{"formula": "orthorhombic SnSe2 (stannic selenide)", "sg": "Ibam, no. 72", "xc": "HSE", "theoretical smallest direct gap [eV]": 2.44, "theoretical band gap in the presence of spin-orbit coupling [eV]": 2.01, "theoretical minimum direct band gap with spin-orbit coupling [eV]": 2.31, "experiment": "SnSe2 (P-3m1): smallest direct gap 1.62 eV (optical measurement); SnSe2 (phase not stated): band gap 1.0 eV (indirect, bulk)"}
{"formula": "NaAg2LuF8", "sg": "I422", "xc": "r²SCAN", "theoretical smallest direct gap [eV]": 1.40}
{"formula": "LiBa2CuP2", "sg": "P-6m2", "xc": "HSE", "theoretical smallest direct gap [eV]": 1.19, "theoretical band gap in the presence of spin-orbit coupling [eV]": 0.98}
{"formula": "Bi2CmO4Br", "sg": "P4/mmm", "xc": "HSE", "theoretical smallest direct gap [eV]": 1.77}
{"formula": "perovskite ScVO3", "xc": "HSE", "theoretical smallest direct gap [eV]": 2.75}
{"formula": "monoclinic FeGeO3 (iron metagermanate)", "sg": "P2/m, no. 10", "xc": "r²SCAN+U", "theoretical smallest direct gap [eV]": 1.02}
{"formula": "monoclinic Ra2AcNbO6", "sg": "C2/m, no. 12", "xc": "HSE", "theoretical smallest direct gap [eV]": 4.59, "theoretical band gap in the presence of spin-orbit coupling [eV]": 4.36, "theoretical minimum direct band gap with spin-orbit coupling [eV]": 4.42}
{"formula": "monoclinic Y2GeO5 (yttrium oxyorthogermanate)", "sg": "C2/c, no. 15", "xc": "GW (G0W0@r²SCAN)", "theoretical smallest direct gap [eV]": 6.60, "spectral weight of the quasiparticle peak at the VBM": 0.78, "Z factor at the conduction band edge": 0.85, "theoretical band gap in the presence of spin-orbit coupling [eV]": 6.60, "theoretical minimum direct band gap with spin-orbit coupling [eV]": 6.60}
{"formula": "orthorhombic Rb2CuBr2Cl2", "sg": "Cmce, no. 64", "xc": "HSE", "theoretical smallest direct gap [eV]": 2.37, "experiment": "optical gap 1.88 eV (powder, called the band gap by the source)"}
{"formula": "rhombohedral CaPbScTaO6", "sg": "R3, no. 146", "xc": "HSE", "theoretical smallest direct gap [eV]": 4.75, "theoretical band gap in the presence of spin-orbit coupling [eV]": 4.40}
{"formula": "trigonal WAsS2", "sg": "P3, no. 143", "xc": "HSE", "theoretical smallest direct gap [eV]": 2.00}
{"formula": "rhombohedral CdAl4P4Se", "sg": "R3m, no. 160", "xc": "HSE", "theoretical smallest direct gap [eV]": 3.09, "theoretical band gap in the presence of spin-orbit coupling [eV]": 2.15}
{"formula": "monoclinic GeSi2O6", "sg": "C2/c, no. 15", "xc": "HSE", "theoretical smallest direct gap [eV]": 6.82, "theoretical band gap in the presence of spin-orbit coupling [eV]": 6.63}
{"formula": "rhombohedral Mn3WO6", "sg": "R3, no. 146", "xc": "HSE", "theoretical smallest direct gap [eV]": 3.11, "theoretical band gap in the presence of spin-orbit coupling [eV]": 2.96}
{"formula": "ε-iron monosilicide", "case": "nonmagnetic calculation", "xc": "r²SCAN", "theoretical smallest direct gap [eV]": 0.34, "experiment": "FeSi (cubic FeSi (B20), P213): smallest direct gap 0.07 eV (single crystal, 7 K, spectroscopic ellipsometry)"}
{"formula": "Cs6InAs3", "sg": "P21/m", "xc": "HSE", "theoretical smallest direct gap [eV]": 1.42, "theoretical band gap in the presence of spin-orbit coupling [eV]": 1.39}
{"formula": "orthorhombic K2PO3F (dipotassium fluorophosphate)", "sg": "Pnma, no. 62", "xc": "HSE", "theoretical smallest direct gap [eV]": 6.41, "theoretical band gap in the presence of spin-orbit coupling [eV]": 6.41}
{"formula": "axinite-(Fe) (Ca2FeAl2HSi4BO16)", "xc": "HSE", "theoretical smallest direct gap [eV]": 4.02}
{"formula": "tetragonal Rb2TcOCl5", "sg": "I4mm, no. 107", "xc": "HSE", "theoretical smallest direct gap [eV]": 2.20, "theoretical band gap in the presence of spin-orbit coupling [eV]": 2.19}
{"formula": "Rb2LiVCl6", "sg": "C2/m", "xc": "HSE", "theoretical smallest direct gap [eV]": 2.93}
{"formula": "monoclinic C4H10SeSn", "sg": "P21/c, no. 14", "xc": "r²SCAN+rVV10", "theoretical smallest direct gap [eV]": 3.29, "theoretical band gap in the presence of spin-orbit coupling [eV]": 3.28}
{"formula": "La2SnO2Se3", "sg": "Pnma", "xc": "HSE", "theoretical smallest direct gap [eV]": 2.04, "theoretical band gap in the presence of spin-orbit coupling [eV]": 1.89, "theoretical minimum direct band gap with spin-orbit coupling [eV]": 1.89}
{"formula": "trigonal RbSrAsCl6", "sg": "P312, no. 149", "xc": "HSE", "theoretical smallest direct gap [eV]": 4.56, "theoretical band gap in the presence of spin-orbit coupling [eV]": 4.39}
{"formula": "tetragonal Au4Si5O12", "sg": "I-4, no. 82", "xc": "HSE", "theoretical smallest direct gap [eV]": 4.05, "theoretical band gap in the presence of spin-orbit coupling [eV]": 3.95, "mass density [g/cm³]": 3.29, "E_hull (compound itself excluded from the hull) [meV per atom]": 109}
{"formula": "hexagonal Be19SiO2N10", "sg": "P63/mmc, no. 194", "xc": "HSE", "theoretical smallest direct gap [eV]": 2.94}
{"formula": "orthorhombic Gd2O2(CO3) (gadolinium dioxycarbonate)", "sg": "Cmcm, no. 63", "xc": "r²SCAN", "theoretical smallest direct gap [eV]": 4.44}
{"formula": "orthorhombic Tl2BaPaCl8", "sg": "Pmmm, no. 47", "xc": "HSE", "theoretical smallest direct gap [eV]": 3.12}
{"formula": "cubic Rb2LiGdCl6", "sg": "Fm-3m, no. 225", "xc": "HSE", "theoretical smallest direct gap [eV]": 6.15}
{"formula": "Li2TiVO4", "sg": "P2/m", "xc": "HSE", "theoretical smallest direct gap [eV]": 1.26}
{"formula": "inverse trirutile Mn2TeO6", "sg": "P42/mnm, no. 136", "xc": "r²SCAN+U", "theoretical smallest direct gap [eV]": 1.10, "theoretical band gap in the presence of spin-orbit coupling [eV]": 1.06}
{"formula": "trigonal CsCaInCl6", "sg": "P312, no. 149", "xc": "HSE", "theoretical smallest direct gap [eV]": 5.38, "theoretical band gap in the presence of spin-orbit coupling [eV]": 5.34}
{"formula": "ferroselite (iron diselenide)", "xc": "HSE06+D3", "theoretical smallest direct gap [eV]": 2.53}